Computed values

Task: estimate the LAK result for trigonal SnPbCdSe3 (P3m1).
Answer: V/N 30.3 Å^3/atom

Task: estimate the r2SCAN result for hexagonal In9Ir2Ba (P6/mmm).
Answer: V/N 24.9 Å^3/atom
Experimentally, it has a volume of 24.16 Å³/atom (293 K, diffraction).

Q: What does r²SCAN+D3(BJ) give for cubic Ag3LiCl4 (Pm-3m)?
A: The V/N is 20.2 Å^3/atom.

Q: What does optB88-vdW give for rutile-type ruthenium dioxide?
A: The V/N is 10.7 Å^3/atom.
Experiment gives it a volume of 10.46 Å³/atom (diffraction).

Task: estimate the PBE result for orthorhombic TiO2 (titanium dioxide) (Pmmn).
Answer: V/N 12.9 Å^3/atom
When TiO2 (P42/mnm) is measured, the volume is 10.40 Å³/atom (diffraction).

Task: estimate the PBEsol result for Ti2CS MAX phase (at a pressure of 10 GPa).
Answer: V/N 11.5 Å^3/atom
Experimentally, Ti2CS (P63/mmc) at ambient pressure has a volume of 12.49 Å³/atom (diffraction).

Q: What does r2SCAN give for rhombohedral MnNiBa2O6 (R-3m)?
A: The V/N is 12.6 Å^3/atom.

Task: estimate the r2SCAN result for rhombohedral LaLuO3 (lanthanum lutetium oxide) (R3c).
Answer: V/N 15.0 Å^3/atom

Task: estimate the r²SCAN+D3(BJ) result for rhombohedral ZnMgO2 (R-3m) (+3% biaxial strain parallel to (0001)).
Answer: V/N 9.8 Å^3/atom

Task: estimate the PET-OMAD-S (machine-learned potential) result for PtCu3 (Pm-3m).
Answer: V/N 12.3 Å^3/atom

Task: estimate the r²SCAN+rVV10 result for Cs3Sb2I3Br6 (P3m1).
Answer: V/N 39.6 Å^3/atom

Q: What does PBE give for cubic Pd2Si (palladium silicide) (Fm-3m)?
A: The V/N is 15.7 Å^3/atom.
As measured, Pd2Si (P-62m) has a volume of 13.94 Å³/atom (diffraction).

Q: What does LAK give for orthorhombic Ga2In2AsSb3 (Amm2)?
A: The V/N is 32.3 Å^3/atom.

Q: What does r²SCAN+rVV10 give for NaGaI4 (Pmn21)?
A: The V/N is 39.9 Å^3/atom.

Q: What does SevenNet-0 (machine-learned potential) give for zinc-blende ZnS (F-43m) (+1.2% biaxial strain in the (001) plane)?
A: The V/N is 20.4 Å^3/atom.
In the lab, unstrained ZnS (F-43m) shows a volume of 19.78 Å³/atom (diffraction).

Task: estimate the r2SCAN result for orthorhombic Ni3TiZr5 (Fmmm).
Answer: V/N 17.7 Å^3/atom